Computed values

Within r2SCAN, a neutral V_Rh center in Al5Rh2 (space group P63/mmc, #194) (Wyckoff position 2c at (1/3, 2/3, 0.25), Rh-rich limit) is found to have an unrelaxed E_form of 3.58 eV and a ΔM_tot of 0.0 μB.
Within r2SCAN+rVV10, SrTl2O2 (space group R-3m, #166) is found to have an E_exf per unit area of 23.6 meV/Å^2, an E_exfoliation of 53 meV per atom, a monolayer E_vac − E_VBM of 5.40 eV and an electron affinity of an isolated layer of 2.75 eV.
Zn4Cu2Ba3 (space group P-6m2, #187) was studied in r2SCAN, where its ρλ product along the least favorable axis equals 33.8 ×10⁻¹⁶ Ω m².
Within r2SCAN+rVV10, Cu2ZnGeTeS3 (space group Cm) is found to have a magnetic moment per atom of 0.00 μ_B/atom.
Within r2SCAN, Co5Mn3 (space group Pmm2, #25) (+1.5% biaxial strain parallel to (001)) is found to have a magnetic moment per atom of 2.17 μ_B/atom.
CoRuLaB2 (space group I-4m2, #119) was studied in HSE06, where its mean atomic volume equals 14.5 Å3/atom.
Within r2SCAN + spin-orbit coupling, SrN2Br2 (space group C2/m, #12) is found to have a bandgap (r2SCAN, SOC included) of 5.42 eV.
Within r2SCAN+rVV10 with HSE06 band edges, the AlN(10-10)/NaNO3(10-14) heterojunction is found to have a barrier height for holes going from AlN to NaNO3 of 2.25 eV and a barrier height for electrons going from NaNO3 to AlN of 2.77 eV.
Ag3RuSc4 (space group P4/mmm, #123) was studied in PBEsol, where its lowest Γ-point phonon frequency excluding acoustic modes (imaginary reported as negative) equals 61.61 1/cm, its phonon-limited basal-plane resistivity at 300 K equals 20.57 uOhm cm, its ρ_ph(300 K) along c equals 15.94 uOhm cm, its electron-phonon coupling strength λ equals 0.310 and its electron mean free path at 300 K equals 6.346 nm.
SnZn3Cs2As4 (space group C222, #21) was studied in r2SCAN+rVV10, where its bulk-to-shear modulus ratio equals 1.75, its longitudinal speed of sound equals 3.29 km/s, its v_t equals 1.88 km/s, its average sound velocity equals 2.09 km/s, its characteristic Debye temperature Θ equals 208 K and its minimum lattice thermal conductivity κ_min equals 0.44 W/m·K.
Within r2SCAN with HSE06 band edges, Ta2Co in contact with Ge(100) (remark: this method failed its lab check) is found to have a Φ_Bn of 0.56 eV and a Φ_Bp of 0.09 eV.
BNbO4 (space group F-43m, #216) was studied in PBEsol, where its lowest Γ-point phonon frequency excluding acoustic modes (imaginary reported as negative) equals 44.53 1/cm, its direction-averaged optical dielectric constant equals 2.831, its zero-frequency electronic refractive index (directional average) equals 1.683 and its Δn (n_e − n_o) equals 0.000.
Sr3BaSb2O (space group I4mm, #107) was studied in r2SCAN+rVV10 and r2SCAN (remark: signs depend on the cell's orientation), where its d15 equals 5.2 pC/N, its d31 equals 5.1 pC/N and its d33 equals -19.2 pC/N.
Within r2SCAN, ScZnAg2F7 (space group Imm2, #44) (remark: has imaginary modes) is found to have a wavenumber of the most imaginary phonon mode of -30 1/cm, a largest phonon frequency in the Brillouin zone of 592 1/cm and a highest LO phonon frequency at Γ of 582 1/cm.
Within r2SCAN, Rh2VMg (space group P4/mmm, #123) (remark: With all its spins parallel, the crystal lies 6.9 meV per spin above this order in r2SCAN, which is far more than in the model. So its spins don't follow the model, and none of these values can be relied on) is found to have a Weiss temperature of 432 K.
the (21-30) ReMg3H7 surface (space group P63/mmc, #194) (terminated by half a plane of H over 2 H (out of Mg2H3), Mg2H (out of Mg2H3), half a plane of H and Mg2Re2) was studied in r2SCAN, where its γ_surf equals 0.58 J m-2.
As measured, ZnO (P63mc) has a thermal conductivity of 54 W/(m K) (300 K, handbook value), a thermal conductivity of 60 W/(m K) (wurtzite, in the basal plane) and a thermal conductivity of 54 W/(m K) (single crystal, along c, 300 K). Within PBEsol, wurtzite ZnO (space group P63mc, #186) is found to have a lowest Γ-point phonon frequency excluding acoustic modes (imaginary reported as negative) of 88.53 1/cm, a κ_l,avg (300 K) of 45.75 W/m·K, a κ_ph(300 K) perpendicular to the c axis of 43.37 W/m·K, a κ_ph ∥ c at 300 K of 50.50 W/m·K and an average κ_L at 300 K (isotopically pure) of 50.60 W/m·K.
Within r2SCAN+rVV10, HgPbI2 (space group R3m, #160) is found to have an electron band mass of 0.33 mₑ.
Within r2SCAN with HSE06 band edges, N on O's site in AlWO4 (space group C2/m) (site 4i at 0.39 0 0.22, in the growth that favours it most) is found to have a formation energy (E_F = E_g/2) of 1.08 eV.
monolayer MoTe2 on MoSi2(110) was studied in r2SCAN+rVV10, where its unrelaxed work of adhesion equals 0.867 J m-2, its vertical distance between the monolayer and the surface equals 2.853 Å and its work function Φ of the contact equals 4.181 eV.
Within optB86b-vdW, GaInMg5 (space group P4/mmm, #123) is found to have a mean atomic volume of 22.5 Å3/atom.
Hole transport in tetragonal YOF (space group P4/nmm, #129) was studied in HSE06 + spin-orbit coupling, where its Seebeck coefficient at 300 K and a carrier concentration of 1e+18 cm⁻³ equals 771 μV K⁻¹, its Seebeck coefficient at 300 K and a carrier concentration of 1e+19 cm⁻³ equals 573 μV K⁻¹, its Seebeck coefficient at 300 K and a carrier concentration of 1e+20 cm⁻³ equals 375 μV K⁻¹ and its Seebeck coefficient at 300 K and a carrier concentration of 1e+21 cm⁻³ equals 180 μV K⁻¹.
Mg4CdO5 (space group I-4m2, #119) was studied in PBEsol, where its lowest Γ-point phonon frequency excluding acoustic modes (imaginary reported as negative) equals 76.19 1/cm, its direction-averaged optical dielectric constant equals 3.599, its zero-frequency electronic refractive index (directional average) equals 1.897 and its Δn (n_e − n_o) equals -0.019.
Within HSE06, Li2NiCl4 (space group Cmmm) is found to have a calculated E_gap of 4.43 eV.